{"compound": "trigonal SiSe2", "space_group": "P3221", "method": "DFT-LDA", "atomic volume [A^3/atom]": 23.8, "measured": "SiSe2 (Ibam): volume = 28.25 Å³/atom (diffraction)"}
{"compound": "HgIn4Te3", "space_group": "P2/c", "method": "r2SCAN+rVV10", "atomic volume [A^3/atom]": 29.2}
{"compound": "rhombohedral NdAlH6", "space_group": "R-3m", "method": "r²SCAN", "atomic volume [A^3/atom]": 8.9}
{"compound": "orthorhombic BaBiSe3", "space_group": "P212121", "method": "r2SCAN+rVV10", "atomic volume [A^3/atom]": 30.3, "measured": "volume = 30.14 Å³/atom (diffraction)"}
{"compound": "monoclinic IrBi4Br2", "space_group": "C2/m", "method": "r2SCAN+rVV10", "atomic volume [A^3/atom]": 31.4}
{"compound": "hexagonal Mn4AlGeC2", "space_group": "P-6m2", "method": "r2SCAN+rVV10", "atomic volume [A^3/atom]": 11.1}
{"compound": "CaW2O6", "space_group": "Pmn21", "method": "r²SCAN", "atomic volume [A^3/atom]": 12.6}
{"compound": "Bi0.25Sb0.75O2", "space_group": "C2/c", "system": "random alloy", "method": "r²SCAN", "atomic volume [A^3/atom]": 13.3}
{"compound": "orthorhombic CsRbLi4BiSb", "space_group": "Pmm2", "system": "at a pressure of 4 GPa", "method": "HSE", "atomic volume [A^3/atom]": 26.5}
{"compound": "tetragonal KMnOSe", "space_group": "P4/nmm", "method": "r²SCAN", "remark": "not the ground state", "atomic volume [A^3/atom]": 21.9}
{"compound": "monoclinic CeTiO4", "space_group": "C2/c", "method": "r²SCAN", "atomic volume [A^3/atom]": 12.0}
{"compound": "La2SeSCl2", "space_group": "Pmn21", "method": "HSE", "atomic volume [A^3/atom]": 24.5}
{"compound": "BaCrNiAs2", "space_group": "I-4m2", "system": "+2.4% biaxial strain in the (100) plane", "method": "r2SCAN+rVV10", "remark": "doubtful", "atomic volume [A^3/atom]": 21.4}
{"compound": "trigonal WTeSe", "space_group": "P-3m1", "method": "r2SCAN+D4", "atomic volume [A^3/atom]": 23.3}
{"compound": "hexagonal BiTeF", "space_group": "P63mc", "method": "DFT-LDA", "atomic volume [A^3/atom]": 25.9}
{"compound": "trigonal NaGaTe2", "space_group": "P-3m1", "method": "GGA-PBEsol", "atomic volume [A^3/atom]": 26.9}
{"compound": "Fe3Co2Si3", "space_group": "I-42d", "method": "r²SCAN", "atomic volume [A^3/atom]": 10.5}
{"compound": "YCrFeCoC", "space_group": "Pmmm", "system": "-4.5% biaxial strain in the (001) plane", "method": "PET-OMat-S (machine-learned potential)", "atomic volume [A^3/atom]": 11.8}
{"compound": "PtS2", "space_group": "P63mc", "method": "DFT-LDA", "atomic volume [A^3/atom]": 17.9, "measured": "PtS2 (P-3m1): volume = 18.26 Å³/atom (diffraction)"}
{"compound": "C38H40Cl6N6O2S2", "space_group": "P-1", "system": "at 0.5 GPa", "method": "rVV10", "atomic volume [A^3/atom]": 10.2, "measured": "C38H40Cl6N6O2S2 (P-1) at ambient pressure: volume = 11.05 Å³/atom (173 K, diffraction)"}
{"compound": "tetragonal LaNiPdP2", "space_group": "P4/nmm", "method": "r²SCAN", "atomic volume [A^3/atom]": 16.6}
{"compound": "monoclinic Tl3SrBiTe4", "space_group": "Cm", "method": "r2SCAN+rVV10", "atomic volume [A^3/atom]": 37.4}
{"compound": "hexagonal Zr3Ta3OsSi2", "space_group": "P-62m", "method": "r²SCAN", "atomic volume [A^3/atom]": 18.3}
{"compound": "Na2CaHfTe4", "space_group": "P2/m", "method": "r²SCAN", "atomic volume [A^3/atom]": 30.6}
{"compound": "orthorhombic Al3BPAsSb2", "space_group": "Amm2", "method": "PET-OMAD-S (machine-learned potential)", "atomic volume [A^3/atom]": 22.4}
{"compound": "trigonal In2Al2AsBi3", "space_group": "P3m1", "method": "r²SCAN", "atomic volume [A^3/atom]": 32.7}
{"compound": "TiTa4", "space_group": "R-3m", "method": "HISS", "atomic volume [A^3/atom]": 17.9}
{"compound": "epsilon-NbN", "space_group": "P63/mmc", "system": "at 1.5 GPa", "method": "GGA-PBEsol", "atomic volume [A^3/atom]": 10.5, "measured": "NbN (Fm-3m) at ambient pressure: volume = 10.52 Å³/atom (diffraction)"}
{"compound": "monoclinic Fe7Ni3", "space_group": "C2/m", "method": "GGA-PBEsol", "atomic volume [A^3/atom]": 10.8}
{"compound": "HfZrSnS3Se3", "space_group": "Cm", "method": "PET-OMAD-S+D3(BJ) (machine-learned potential)", "atomic volume [A^3/atom]": 22.0}
{"compound": "perovskite PrScO3", "method": "PBE+D3", "atomic volume [A^3/atom]": 13.1, "measured": "volume = 13.01 Å³/atom (298 K, diffraction)"}
{"compound": "monoclinic GeAs2S5", "space_group": "P21/c", "method": "r2SCAN+rVV10", "atomic volume [A^3/atom]": 24.7}